Simulation summary

[DFT-PBEsol] CaIrO3-type magnesium metasilicate, under biaxial strain of -2% in the (001) plane: volume per atom = 7.9 Å³ per atom [experiment: unstrained MgSiO3 (Pbca): volume = 10.39 Å³/atom (diffraction)]
[DFT (r2SCAN)] Ca3Cu2O5 (011) (Immm), outermost layer a half-occupied layer of O, subsurface Cu, O and Ca, from the bulk band edges: surface electron affinity (EA) = 4.05 eV
[DFT (r2SCAN)] Ru2AlSn (100) (Fm-3m), outermost layer a half-occupied layer of AlSn, subsurface 2 Ru: isotropic part of the surface stress tensor (positive for tension) = 1.9 N/m
[DFT (r2SCAN)] RhIrCuSn (F-43m): real part of the dielectric function at 633 nm = -1.8, imaginary part of the dielectric function at 633 nm = 19
[r²SCAN and r²SCAN+rVV10] BiAsN (Cm) (remark: signs depend on the cell's orientation): linear electro-optic coefficient r21 = 6.21 pm/V, linear electro-optic coefficient r62 = 6.12 pm/V, linear electro-optic coefficient r11 = -6.03 pm/V, linear electro-optic coefficient r31 = -3.38 pm/V, linear electro-optic coefficient r53 = -1.10 pm/V, linear electro-optic coefficient r33 = -0.58 pm/V
[DFT (r2SCAN)] BaAlRuO6 (P312): m* of holes parallel to the (001) plane = 3.5 m_e, hole mass parallel to the c-axis = 5.1 m_e
[r²SCAN shifted to the HSE06 gap] K2Zn3S4 (Ibam): index of refraction for a-polarized light (589 nm) = 2.20, index of refraction along b at a wavelength of 589 nm = 2.18, refractive index along the c axis at 589 nm = 2.14
[r²SCAN shifted to the HSE06 gap] La2AlP3 (C2/c): theoretical E_onset − E_g = 0.39 eV, direct optical absorption onset E_onset at 10 μm⁻¹ = 1.79 eV, linear absorption coefficient (direct transitions, 589 nm) = 21 per μm, η_max of an ideal 0.5 μm thick solar cell (direct transitions only) = 22.4 %
[DFT (r2SCAN)] CaPdTeO6 (P-31c): one-dimensional rms displacement of Ca atoms at 0 K = 0.048 angstrom, one-dimensional rms displacement of Pd atoms at 0 K = 0.030 angstrom, one-dimensional rms displacement of Te atoms at 0 K = 0.029 angstrom, one-dimensional rms displacement of O atoms at 0 K = 0.054 angstrom
[DFT (r2SCAN)] GdAg2O4 (C2/c): energy above the convex hull = 0.0 meV atom⁻¹, atomization energy per atom = 4.49 eV/atom, ρ = 8.06 g cm⁻³
[hybrid DFT (HSE06)] A-type lanthanum oxide, C-for-O substitution (C_O) (remark: the host may rearrange around C_O(+6); C_O(+6) may not be converged): metastable (6+/5+) CTL above the VBM = 3.35 eV, metastable (6+/5+) CTL below the CBM = 1.96 eV
[HSE06 + spin-orbit coupling] KNaSO4 (P-3m1), electron carriers: S at carrier concentration 1e+18 cm⁻³ and T = 300 K = -413 μV K⁻¹, S at carrier concentration 1e+19 cm⁻³ and T = 300 K = -222 μV K⁻¹, S at carrier concentration 1e+20 cm⁻³ and T = 300 K = -73 μV K⁻¹